Within r2SCAN+SOC, C18H20Br2N4O6 (P-1) is found to have a spin-orbit-induced spin splitting in the valence band of 0.00 meV, a k-linear spin-splitting coefficient of the valence band of 0.00 eV Å, a spin-splitting energy ΔE (CB) of 0.00 meV and a conduction band spin splitting parameter α_c of 0.00 eV Å.

Within DD-RSH-CAM with spin-orbit coupling, NaH3Se2O6 (P21/c) (r2SCAN-optimized structure) is found to have a computed E_g^dir of 8.25 eV. As measured, NaH3Se2O6 (P21/c) has an optical gap of 4.9 eV (single crystal, 298 K, approximate value, optical absorption edge).

SrCaLa2Ni (P4/mmm) was studied in r²SCAN, where its shear modulus equals 13.6 GPa, its elastic modulus (E) equals 35.3 GPa, its Poisson ratio equals 0.30, its ρ equals 4.19 g/cc, its modulus of hydrostatic compression equals 29.4 GPa and its elastic anisotropy index Aᵁ equals 0.31.

Within r2SCAN+rVV10, PdAsSe3 (P21/m) is found to have a centroid of the occupied Se 4p PDOS (E_F = 0) of -3.72 eV.

Tl7Pr (Fm-3m) (spin polarization neglected) was studied in r²SCAN, where its compression modulus equals 41 GPa.

ZnNi6La12 (Im-3) was studied in r²SCAN, where its electron population outside the atomic regions per formula unit equals 0.48.

A neutral carbon monovacancy in NbTi3C2N2 (Cmmm) (32-atom host supercell, chemical potentials taken from the elemental phases) was studied in GGA-PBEsol, where its energy of formation equals 0.5 eV.

CaGeF6 (R-3m) was studied in r²SCAN, where its minimum optical phonon frequency ω_min at the Γ point (imaginary modes negative) equals -53.65 1/cm, its average high-frequency dielectric constant equals 2.241, its long-wavelength refractive index n_∞ averaged over polarisation directions equals 1.497 and its signed birefringence (n_ε − n_ω) equals 0.031.

Within r2SCAN+rVV10, CsVCl3 (P63/mmc) (remark: doubtful: the run may have ended in a false, metastable or unconverged electronic or spin state) is found to have a total magnetic moment per atom of 0.5 μ_B/atom.

Within r²SCAN, Heusler AlCu2Sc is found to have a density of electronic states at ε_F of 0.37 per eV per atom.

Within HSE, SnPuLi2Br8 (P-1) is found to have a computed E_g^dir of 0.91 eV.

Within r²SCAN, the (01-12) surface of Sc4Ru3Al (R-3m) (ending in half a plane of RuAl over 2 Sc) is found to have an average surface energy of 1.98 J/m2 and a mean direction-averaged surface stress (tensile positive) of 2.6 N/m.

Within the study of doping limits (r2SCAN, against HSE06's band edges), hexagonal TiBaO3 (P63/mmc) is found to have an n-type Fermi-level pinning position below the conduction band edge of -0.85 eV, a p-type pinning energy relative to the VBM of 1.35 eV and a doping limit (lesser of n-type and p-type) of -0.85 eV.

Within r²SCAN, Nb2GaN (P63/mmc) is found to have a number of electrons in occupied 4d states per Nb atom of 3.9, a centroid of the occupied Nb 4d PDOS (E_F = 0) of -3.14 eV, a number of electrons in occupied 4s states per Ga atom of 1.1, a centroid of the occupied Ga 4s PDOS (E_F = 0) of -6.80 eV, a number of electrons in occupied 4p states per Ga atom of 2.1 and a centroid of the occupied Ga 4p PDOS (E_F = 0) of -3.54 eV.

Within r2SCAN with HSE06 band edges, substitutional nickel on the titanium site in TiPbO3 (C2/c) (site multiplicity 4, Wyckoff letter e, coordinates 0 0.7 0.25) (remark: further charges may be stable) is found to have a number of unpaired electrons per defect of charge +4 of 0.00, a number of unpaired electrons per defect of charge +2 of 0.00, a number of unpaired electrons per defect of charge 0 of 0.00, a number of unpaired electrons per defect of charge -1 of 1 and a number of unpaired electrons per defect of charge -2 of 2.

AlB2-type YB2 was studied in HSEsol, where its volume equals 12 Å³/atom. Experimentally, YB2 (P6/mmm) has a volume of 11.98 Å³/atom (diffraction).